* ScAgGa [C2/m]: r2SCAN meta-GGA formation energy relative to the convex hull 38 meV atom⁻¹, atomisation energy per atom 3.68 eV/atom, density of states at the Fermi level 0.45 per eV per atom, band value of the electronic specific heat coefficient 3.15 mJ/(mol K²), crystallographic density Dx 6.63 g/cm^3
* Pd5 Ti4 Zr1 [P4/mmm]: r2SCAN meta-GGA formation energy relative to the convex hull 70 meV atom⁻¹, atomisation energy per atom 5.03 eV/atom, density of states at the Fermi level 0.81 per eV per atom, band value of the electronic specific heat coefficient 19.1 mJ/(mol K²), crystallographic density Dx 8.47 g/cm^3
* La4 Sr1 Te8 Y3 [R-3m]: r²SCAN+rVV10 formation energy relative to the convex hull 32 meV atom⁻¹, atomisation energy per atom 4.98 eV/atom, density of states at the Fermi level 0.59 per eV per atom, band value of the electronic specific heat coefficient 22.1 mJ/(mol K²), crystallographic density Dx 6.25 g/cm^3, ΔEf with SOC -1.728 eV/atom
* Ge1 La2 Pt5 [Cm]: r2SCAN meta-GGA formation energy relative to the convex hull 74 meV atom⁻¹, atomisation energy per atom 6.03 eV/atom, density of states at the Fermi level 0.40 per eV per atom, band value of the electronic specific heat coefficient 7.52 mJ/(mol K²), crystallographic density Dx 12.98 g/cm^3, ΔEf with SOC -0.964 eV/atom
* Ni2ZnSi2 [P-3m1]: r2SCAN meta-GGA formation energy relative to the convex hull 17 meV atom⁻¹, atomisation energy per atom 4.40 eV/atom, density of states at the Fermi level 0.22 per eV per atom, band value of the electronic specific heat coefficient 2.65 mJ/(mol K²), crystallographic density Dx 6.37 g/cm^3
* Ta3MnAl2C [Fd-3m]: r2SCAN meta-GGA formation energy relative to the convex hull 0.0 meV atom⁻¹, atomisation energy per atom 6.54 eV/atom, density of states at the Fermi level 0.28 per eV per atom, band value of the electronic specific heat coefficient 4.55 mJ/(mol K²), crystallographic density Dx 11.13 g/cm^3, ΔEf with SOC -0.558 eV/atom
* Co1 Ir1 [P-6m2]: r2SCAN meta-GGA formation energy relative to the convex hull 11 meV atom⁻¹, atomisation energy per atom 5.91 eV/atom, density of states at the Fermi level 0.72 per eV per atom, band value of the electronic specific heat coefficient 3.40 mJ/(mol K²), crystallographic density Dx 16.17 g/cm^3, ΔEf with SOC 0.001 eV/atom
* Au1 La4 Pt3 [Pmm2]: r2SCAN meta-GGA formation energy relative to the convex hull 5 meV atom⁻¹, atomisation energy per atom 5.70 eV/atom, density of states at the Fermi level 0.78 per eV per atom, band value of the electronic specific heat coefficient 14.72 mJ/(mol K²), crystallographic density Dx 10.73 g/cm^3, ΔEf with SOC -1.156 eV/atom
* Ga2 Ir1 Ti5 [I4/mmm]: r2SCAN meta-GGA formation energy relative to the convex hull 74 meV atom⁻¹, atomisation energy per atom 5.07 eV/atom, density of states at the Fermi level 0.52 per eV per atom, band value of the electronic specific heat coefficient 9.84 mJ/(mol K²), crystallographic density Dx 7.66 g/cm^3, ΔEf with SOC -0.541 eV/atom
* Cu3 Ga1 Sr1 [Imma]: r2SCAN meta-GGA formation energy relative to the convex hull 68 meV atom⁻¹, atomisation energy per atom 3.42 eV/atom, density of states at the Fermi level 0.42 per eV per atom, band value of the electronic specific heat coefficient 4.95 mJ/(mol K²), crystallographic density Dx 6.11 g/cm^3
* SrY6Te8 [Fm-3m]: r²SCAN+rVV10 formation energy relative to the convex hull 42 meV atom⁻¹, atomisation energy per atom 4.86 eV/atom, density of states at the Fermi level 0.33 per eV per atom, band value of the electronic specific heat coefficient 11.7 mJ/(mol K²), crystallographic density Dx 5.86 g/cm^3, ΔEf with SOC -1.651 eV/atom
* Sb1 Se2 Si1 Y4 [P2/m]: r²SCAN+rVV10 formation energy relative to the convex hull 39 meV atom⁻¹, atomisation energy per atom 5.44 eV/atom, density of states at the Fermi level 0.23 per eV per atom, band value of the electronic specific heat coefficient 4.32 mJ/(mol K²), crystallographic density Dx 5.36 g/cm^3, ΔEf with SOC -1.643 eV/atom
* L12 ThRh3: r2SCAN meta-GGA formation energy relative to the convex hull 0.0 meV atom⁻¹, atomisation energy per atom 6.30 eV/atom, density of states at the Fermi level 0.77 per eV per atom, band value of the electronic specific heat coefficient 7.28 mJ/(mol K²), crystallographic density Dx 13 g/cm^3, ΔEf with SOC -0.744 eV/atom; vs experiment: formation enthalpy -241 kJ/mol (high-temperature direct synthesis calorimetry)
* As1 La6 P3 S2 [C2/m]: r²SCAN+rVV10 formation energy relative to the convex hull 6 meV atom⁻¹, atomisation energy per atom 5.85 eV/atom, density of states at the Fermi level 0.31 per eV per atom, band value of the electronic specific heat coefficient 8.6 mJ/(mol K²), crystallographic density Dx 5.43 g/cm^3
* Fe1 Mn1 Zn2 [P4mm]: r2SCAN meta-GGA formation energy relative to the convex hull 70 meV atom⁻¹, atomisation energy per atom 2.72 eV/atom, density of states at the Fermi level 0.37 per eV per atom, band value of the electronic specific heat coefficient 3.52 mJ/(mol K²), crystallographic density Dx 7.41 g/cm^3
* Al1 Pt2 Si1 Y1 [P4/nmm]: r2SCAN meta-GGA formation energy relative to the convex hull 4 meV atom⁻¹, atomisation energy per atom 5.97 eV/atom, density of states at the Fermi level 0.52 per eV per atom, band value of the electronic specific heat coefficient 6.15 mJ/(mol K²), crystallographic density Dx 10.04 g/cm^3, ΔEf with SOC -1.209 eV/atom
* Bi1 Ga2 Y6 [Immm]: r2SCAN meta-GGA formation energy relative to the convex hull 63 meV atom⁻¹, atomisation energy per atom 4.20 eV/atom, density of states at the Fermi level 0.62 per eV per atom, band value of the electronic specific heat coefficient 13.05 mJ/(mol K²), crystallographic density Dx 5.80 g/cm^3, ΔEf with SOC -0.562 eV/atom
* Sc12MgAl3 [P4/mmm]: r2SCAN meta-GGA formation energy relative to the convex hull 42 meV atom⁻¹, atomisation energy per atom 3.99 eV/atom, density of states at the Fermi level 0.85 per eV per atom, band value of the electronic specific heat coefficient 32.2 mJ/(mol K²), crystallographic density Dx 2.97 g/cm^3
* Co1 Ni1 [R-3m]: r2SCAN meta-GGA formation energy relative to the convex hull 35 meV atom⁻¹, atomisation energy per atom 4.68 eV/atom, density of states at the Fermi level 0.91 per eV per atom, band value of the electronic specific heat coefficient 4.32 mJ/(mol K²), crystallographic density Dx 9.22 g/cm^3
* Cu1 Pd2 Pt5 [I4/mmm]: r2SCAN meta-GGA formation energy relative to the convex hull 0.0 meV atom⁻¹, atomisation energy per atom 5.16 eV/atom, density of states at the Fermi level 1.06 per eV per atom, band value of the electronic specific heat coefficient 19.92 mJ/(mol K²), crystallographic density Dx 17.63 g/cm^3, ΔEf with SOC -0.088 eV/atom
* Ta2Nb6Mo [P-1]: r2SCAN meta-GGA formation energy relative to the convex hull 33 meV atom⁻¹, atomisation energy per atom 6.70 eV/atom, density of states at the Fermi level 1.20 per eV per atom, band value of the electronic specific heat coefficient 25.47 mJ/(mol K²), crystallographic density Dx 10.58 g/cm^3, ΔEf with SOC -0.022 eV/atom
* Sr2RhAg2 [C2/m]: r2SCAN meta-GGA formation energy relative to the convex hull 81 meV atom⁻¹, atomisation energy per atom 3.16 eV/atom, density of states at the Fermi level 0.41 per eV per atom, band value of the electronic specific heat coefficient 4.90 mJ/(mol K²), crystallographic density Dx 6.23 g/cm^3
* Al1 Ba1 Si1 [P-6m2]: r2SCAN meta-GGA formation energy relative to the convex hull 0.0 meV atom⁻¹, atomisation energy per atom 3.90 eV/atom, density of states at the Fermi level 0.46 per eV per atom, band value of the electronic specific heat coefficient 3.27 mJ/(mol K²), crystallographic density Dx 3.82 g/cm^3
* Hg19 Rb5 [I4/m]: r2SCAN meta-GGA formation energy relative to the convex hull 0.0 meV atom⁻¹, atomisation energy per atom 0.76 eV/atom, density of states at the Fermi level 0.31 per eV per atom, band value of the electronic specific heat coefficient 17.5 mJ/(mol K²), crystallographic density Dx 9.32 g/cm^3, ΔEf with SOC -0.244 eV/atom